According to r2SCAN+rVV10, FePt(101) [P4/mmm] grown on SrGeTeO6(11-20) [P312] (remark: this method failed a lab check: work of separation) has a work of separation of 1.80 J/m². According to r2SCAN+rVV10, Bi2Sc3 in P4/m has a resistivity times mean free path along worst axis of 61.9 ×10⁻¹⁶ Ω m² and a spin polarisation of current of 9 %. At the r2SCAN+rVV10 level, a (301)-oriented surface of W4Ta5 in I4/mmm shows a surface energy of 3.33 J/m2. At the HSE level, O_{i} diffusion in zinc-blende GaSb (q = 0) shows a migration barrier (in all three dimensions) of 1.45 eV. According to r²SCAN, GaInO3 II has a volume of 11.5 Å³/atom. Measurements on it find a volume of 11.42 Å³/atom (diffraction). At the HSE level, TiCrS3 in R-3 shows a calculated band gap of 0.66 eV. At the r2SCAN+SOC level, negative charge carriers (e⁻) in Y2SrO4 in Cmcm shows a highest power factor over relaxation time (300 K) of 4.2 ×10¹⁰ W/(m K² s), a highest power factor over relaxation time (600 K) of 11 ×10¹⁰ W/(m K² s) and a highest power factor over relaxation time (900 K) of 21 ×10¹⁰ W/(m K² s). At the r2SCAN+U level, Cr2BiYO8 in F222 shows an electron mass (along a) of 4.1 m_e, an electron mass (along b) of 9.7 m_e and an electron mass (along c) of 13 m_e.